First-principles data

monoclinic Pd3PtZn6 (P2_1/m)
functional: r2SCAN
energy above hull: 48 meV/atom
cohesive energy: 3.17 eV/atom
states at Fermi level: 0.29 per eV per atom
unenhanced Sommerfeld coefficient: 6.7 mJ/(mol K²)
density: 10.7 g/cm³
formation energy with spin-orbit coupling: -0.478 eV/atom

hexagonal LaNbSn3 (P6_3/mmc)
functional: r2SCAN
energy above hull: 62 meV/atom
cohesive energy: 4.49 eV/atom
states at Fermi level: 0.33 per eV per atom
unenhanced Sommerfeld coefficient: 3.95 mJ/(mol K²)
density: 7.51 g/cm³
formation energy with spin-orbit coupling: -0.466 eV/atom

rhombohedral ScZr2Co9 (R-3m)
functional: r2SCAN
energy above hull: 54 meV/atom
cohesive energy: 5.00 eV/atom
states at Fermi level: 0.99 per eV per atom
unenhanced Sommerfeld coefficient: 28.0 mJ/(mol K²)
density: 7.85 g/cm³

tetragonal BaMgIn2Ga (I-4m2)
functional: r2SCAN
energy above hull: 56 meV/atom
cohesive energy: 2.72 eV/atom
states at Fermi level: 0.34 per eV per atom
unenhanced Sommerfeld coefficient: 4.05 mJ/(mol K²)
density: 5.50 g/cm³

orthorhombic ScZrGa4 (Imm2)
functional: r2SCAN
energy above hull: 1 meV/atom
cohesive energy: 4.14 eV/atom
states at Fermi level: 0.37 per eV per atom
unenhanced Sommerfeld coefficient: 5.22 mJ/(mol K²)
density: 6.56 g/cm³

La3Rh7As4 (C2/m)
functional: r2SCAN
energy above hull: 54 meV/atom
cohesive energy: 5.32 eV/atom
states at Fermi level: 0.64 per eV per atom
unenhanced Sommerfeld coefficient: 21.0 mJ/(mol K²)
density: 9.42 g/cm³

monoclinic Y6AsSe5 (C2/m)
functional: r2SCAN
energy above hull: 0.0 meV/atom
cohesive energy: 5.36 eV/atom
states at Fermi level: 0.42 per eV per atom
unenhanced Sommerfeld coefficient: 12.0 mJ/(mol K²)
density: 5.76 g/cm³

U2Pt2Sn (P42/mnm)
functional: r2SCAN
energy above hull: 0.0 meV/atom
cohesive energy: 5.94 eV/atom
states at Fermi level: 0.77 per eV per atom
unenhanced Sommerfeld coefficient: 9.10 mJ/(mol K²)
density: 14.5 g/cm³
formation energy with spin-orbit coupling: -0.829 eV/atom
experimental value: Sommerfeld coefficient = 327 mJ/(mol K²) (by heat capacity)

orthorhombic Ti3Mn4Si4 (Immm)
functional: r2SCAN
energy above hull: 90 meV/atom
cohesive energy: 4.67 eV/atom
states at Fermi level: 0.38 per eV per atom
unenhanced Sommerfeld coefficient: 9.9 mJ/(mol K²)
density: 5.22 g/cm³

BaPtBi3 (Pmn21)
functional: r²SCAN+rVV10
energy above hull: 76 meV/atom
cohesive energy: 3.75 eV/atom
states at Fermi level: 0.45 per eV per atom
unenhanced Sommerfeld coefficient: 5.25 mJ/(mol K²)
density: 10.34 g/cm³
formation energy with spin-orbit coupling: -0.517 eV/atom

orthorhombic Ca2Ag3Zn (Fmmm)
functional: r2SCAN
energy above hull: 33 meV/atom
cohesive energy: 2.64 eV/atom
states at Fermi level: 0.48 per eV per atom
unenhanced Sommerfeld coefficient: 6.72 mJ/(mol K²)
density: 5.65 g/cm³

Zr3Au2Al7 (R-3m)
functional: r2SCAN
energy above hull: 81 meV/atom
cohesive energy: 4.63 eV/atom
states at Fermi level: 0.31 per eV per atom
unenhanced Sommerfeld coefficient: 8.6 mJ/(mol K²)
density: 6.81 g/cm³
formation energy with spin-orbit coupling: -0.553 eV/atom

LuAu3 (Pmmn)
functional: r2SCAN
energy above hull: 0.0 meV/atom
cohesive energy: 4.39 eV/atom
states at Fermi level: 0.33 per eV per atom
unenhanced Sommerfeld coefficient: 3.08 mJ/(mol K²)
density: 16.71 g/cm³
formation energy with spin-orbit coupling: -0.746 eV/atom

tetragonal Ti4Nb3 (I4/mmm)
functional: r2SCAN
energy above hull: 48 meV/atom
cohesive energy: 5.39 eV/atom
states at Fermi level: 1.21 per eV per atom
unenhanced Sommerfeld coefficient: 19.95 mJ/(mol K²)
density: 6.31 g/cm³

triclinic Ag13Ga2 (P-1)
functional: r2SCAN
energy above hull: 11 meV/atom
cohesive energy: 2.86 eV/atom
states at Fermi level: 0.26 per eV per atom
unenhanced Sommerfeld coefficient: 9.3 mJ/(mol K²)
density: 9.99 g/cm³

orthorhombic Ti6Pd5Al (Immm)
functional: r2SCAN
energy above hull: 42 meV/atom
cohesive energy: 4.88 eV/atom
states at Fermi level: 0.78 per eV per atom
unenhanced Sommerfeld coefficient: 22.1 mJ/(mol K²)
density: 7.54 g/cm³